Computed values

Compound & Symmetry & System & Method & Remark & Result & lab value \\
\hline
ordered Y$_4$Sn$_{0.5}$Ge$_{2.5}$ & I-4 & - & r2SCAN & - & E_above_hull 12 meV atom⁻¹; atomisation energy per atom 4.95 eV per atom; density of states at the Fermi energy 0.07 per eV per atom; unrenormalised electronic heat capacity coefficient 1.12 mJ/(mol K²); mass density 5.57 g cm⁻³; spin-orbit-corrected formation energy per atom -0.981 eV per atom & - \\
ZrVF$_6$ & Fm-3m & - & r2SCAN+U & - & vibrational entropy at 50 K 20.0 J/(mol K); vibrational entropy at 100 K 64.8 J/(mol K); vibrational entropy at 200 K 146.4 J/(mol K); vibrational entropy at 298 K 208.8 J/(mol K); vibrational entropy at 600 K 335.2 J/(mol K); vibrational entropy at 1000 K 433.6 J/(mol K) & - \\
Ta$_2$W & C2/m & - & r2SCAN & - & E_above_hull 18 meV atom⁻¹; atomisation energy per atom 8.02 eV per atom; density of states at the Fermi energy 0.90 per eV per atom; unrenormalised electronic heat capacity coefficient 6.33 mJ/(mol K²); mass density 17.53 g cm⁻³; spin-orbit-corrected formation energy per atom -0.059 eV per atom & - \\
Ba3MgSb2O9 & P-3m1 & - & r2SCAN & - & molar heat capacity at constant volume at 50 K 52 J/(mol K); molar heat capacity at constant volume at 100 K 144 J/(mol K); molar heat capacity at constant volume at 200 K 253 J/(mol K); molar heat capacity at constant volume at 298 K 303 J/(mol K); molar heat capacity at constant volume at 600 K 352 J/(mol K); molar heat capacity at constant volume at 1000 K 366 J/(mol K) & - \\
YSc6Zr & P-6m2 & - & r2SCAN & - & E_above_hull 41 meV atom⁻¹; atomisation energy per atom 4.21 eV per atom; density of states at the Fermi energy 1.05 per eV per atom; unrenormalised electronic heat capacity coefficient 19.84 mJ/(mol K²); mass density 3.65 g cm⁻³ & - \\
HfZrMoZn & P4mm & - & r2SCAN & - & E_above_hull 36 meV atom⁻¹; atomisation energy per atom 4.98 eV per atom; density of states at the Fermi energy 0.86 per eV per atom; unrenormalised electronic heat capacity coefficient 8.12 mJ/(mol K²); mass density 9.72 g cm⁻³; spin-orbit-corrected formation energy per atom -0.189 eV per atom & - \\
Bi$_2$OSe$_2$ & P4/nmm & - & r2SCAN+rVV10 & - & vibrational entropy at 50 K 38.0 J/(mol K); vibrational entropy at 100 K 88.0 J/(mol K); vibrational entropy at 200 K 158.0 J/(mol K); vibrational entropy at 298 K 203.5 J/(mol K); vibrational entropy at 600 K 288.0 J/(mol K); vibrational entropy at 1000 K 351.0 J/(mol K) & - \\
Ba$_3$SrNi$_2$Bi$_2$O$_{12}$ & P-4m2 & - & PBEsol+DMFT & - & electronic heat capacity coefficient 7.32 mJ/(mol K²) & - \\
Sr$_2$IrIn$_8$ & P4/mmm & - & r2SCAN & - & E_above_hull 57 meV atom⁻¹; atomisation energy per atom 3.11 eV per atom; density of states at the Fermi energy 0.40 per eV per atom; unrenormalised electronic heat capacity coefficient 10.3 mJ/(mol K²); mass density 7.56 g cm⁻³; spin-orbit-corrected formation energy per atom -0.397 eV per atom & - \\
ordered SiTe$_{0.5}$S$_{1.5}$ & C2 & - & PET-OMAD-S (machine-learned potential) & - & average linear CTE at 300 K 12.62 10⁻⁶/K; Gruneisen gamma at 300 K 0.580; heat capacity C$_p$ at 300 K 64.23 J/(mol K); entropy at 298.15 K 86.25 J/(mol K) & - \\
HfGa & I4$_1$/amd & - & r2SCAN & - & E_above_hull 0.0 meV atom⁻¹; atomisation energy per atom 5.21 eV per atom; density of states at the Fermi energy 0.39 per eV per atom; unrenormalised electronic heat capacity coefficient 1.86 mJ/(mol K²); mass density 11.19 g cm⁻³; spin-orbit-corrected formation energy per atom -0.604 eV per atom & - \\
ScPdZn & Pnma & - & r2SCAN, quasi-harmonic to first order, at constant pressure, with the electrons' part, if any & - & constant-pressure heat capacity C$_p$ at 300 K computed with the r2SCAN functional 73.8 J/(mol K) & - \\
Pd3AuSb & C2/c & - & r2SCAN & - & E_above_hull 76 meV atom⁻¹; atomisation energy per atom 3.93 eV per atom; density of states at the Fermi energy 0.46 per eV per atom; unrenormalised electronic heat capacity coefficient 5.40 mJ/(mol K²); mass density 12.67 g cm⁻³; spin-orbit-corrected formation energy per atom -0.272 eV per atom & - \\
Ba2RuZnN & P4/mmm & - & PBEsol+DMFT & - & electronic heat capacity coefficient 6.710 mJ/(mol K²) & - \\
Ir$_3$Co$_4$ & R3m & under uniaxial strain of +1% in the [1-100] direction & PBEsol+DMFT & - & electronic heat capacity coefficient 73.64 mJ/(mol K²) & - \\
trizinc divanadate (Zn3V2O8) & Cmce & - & r2SCAN, quasi-harmonic to first order, at constant pressure, with the electrons' part, if any & - & constant-pressure heat capacity C$_p$ at 300 K computed with the r2SCAN functional 250 J/(mol K) & - \\
amorphous Si$_{26.7}$Ca$_{13.8}$O$_{44}$N$_{15.5}$ & - & - & r2SCAN+rVV10 & a learned potential made the glass & phonon entropy S$_{ph}$ (T = 300 K) 1.84 k_B per atom; zero point energy E$_{ZP}$ 93.2 meV atom⁻¹ & - \\
CuZrTiSe$_4$ & Imma & - & r2SCAN & - & E_above_hull 30 meV atom⁻¹; atomisation energy per atom 4.69 eV per atom; density of states at the Fermi energy 0.40 per eV per atom; unrenormalised electronic heat capacity coefficient 6.65 mJ/(mol K²); mass density 5.55 g cm⁻³ & - \\
Ta$_4$Pd$_3$Te$_{16}$ & C2/m & - & r2SCAN+rVV10 & - & E_above_hull 0.0 meV atom⁻¹; atomisation energy per atom 4.15 eV per atom; density of states at the Fermi energy 0.38 per eV per atom; unrenormalised electronic heat capacity coefficient 20.5 mJ/(mol K²); mass density 8.18 g cm⁻³; spin-orbit-corrected formation energy per atom -0.375 eV per atom & Sommerfeld coefficient = 42.8 mJ/(mol K²) (from 4.5 to 7 K, from the heat capacity, on a dozen single crystals) \\
SrCaMgAsSb & Cmc2$_1$ & - & r2SCAN & - & lowest zone-center optical phonon frequency (negative if imaginary) 59.09 cm^-1; average linear CTE at 300 K 12.78 10⁻⁶/K; Gruneisen gamma at 300 K 1.153; heat capacity C$_p$ at 300 K 120.35 J/(mol K); entropy at 298.15 K 183.80 J/(mol K) & - \\
hafnium(IV) silicate (HfSiO4) & P2$_1$/m & - & PBEsol & - & lowest zone-center optical phonon frequency (negative if imaginary) 80.87 cm^-1; average linear CTE at 300 K 7.338 10⁻⁶/K; Gruneisen gamma at 300 K 1.230; heat capacity C$_p$ at 300 K 101.52 J/(mol K); entropy at 298.15 K 93.06 J/(mol K) & HfSiO4 (I41/amd): linear thermal expansion coefficient = 3.6 10⁻⁶/K (298 to 1573 K, XRD) \\
Pd8Ga2Ge & C2/m & - & r2SCAN & - & E_above_hull 31 meV atom⁻¹; atomisation energy per atom 4.34 eV per atom; density of states at the Fermi energy 0.34 per eV per atom; unrenormalised electronic heat capacity coefficient 8.9 mJ/(mol K²); mass density 10.59 g cm⁻³ & - \\
amorphous Ni62Zr25Si13 & - & - & r2SCAN & a learned potential made the glass & DOS at E$_F$ 0.64 per eV per atom; γ$_{band}$ 1.8 ×10⁻⁴ k_B/K per atom & - \\
TaTiRh$_2$ & P4/mmm & - & PBEsol+DMFT & - & electronic heat capacity coefficient 11.492 mJ/(mol K²) & - \\
Zr$_3$Co$_3$GaSi$_2$ & Pnma & - & PBEsol+DMFT at 600 K with a fixed double counting & - & magnetic-ion share of the DMFT DOS at the gap edge where that share is smaller (0 if gapless or if a wide band sets the gap) 0.00 %; electronic heat capacity coefficient by DMFT 19.8 mJ/(mol K²) & - \\
La2Rh2SiGeN2 & Imma & at 2.5 GPa & PBEsol+DMFT & - & electronic heat capacity coefficient 6.128 mJ/(mol K²) & - \\
GaCrSbO$_6$ & P4$_2$nm & - & r2SCAN+U & - & vibrational entropy at 50 K 4.5 J/(mol K); vibrational entropy at 100 K 25.2 J/(mol K); vibrational entropy at 200 K 83.7 J/(mol K); vibrational entropy at 298 K 140.4 J/(mol K); vibrational entropy at 600 K 270.0 J/(mol K); vibrational entropy at 1000 K 378.0 J/(mol K) & - \\
Ti$_5$CrN$_6$ & C2/m & - & PBEsol+DMFT & not the ground state & electronic heat capacity coefficient 32.60 mJ/(mol K²) & - \\
VRe & P2$_1$/m & applied [010]–[100] shear of +4.5% & PBEsol+DMFT & - & electronic heat capacity coefficient 3.080 mJ/(mol K²) & - \\
titanium (Ti) & Pm-3n & - & PBEsol+DMFT & - & electronic heat capacity coefficient 11.91 mJ/(mol K²) & Ti (α (hcp), P63/mmc): Sommerfeld coefficient = 3.45 mJ/(mol K²) \\
Mg$_4$In$_2$Bi & Cmcm & - & r2SCAN & - & E_above_hull 127 meV atom⁻¹; atomisation energy per atom 2.06 eV per atom; density of states at the Fermi energy 0.37 per eV per atom; unrenormalised electronic heat capacity coefficient 6.02 mJ/(mol K²); mass density 5.05 g cm⁻³; spin-orbit-corrected formation energy per atom -0.067 eV per atom & - \\
amorphous Mo56Ni32Nb12 & - & - & r2SCAN & a learned potential made the glass & DOS at E$_F$ 0.88 per eV per atom; γ$_{band}$ 2.5 ×10⁻⁴ k_B/K per atom & - \\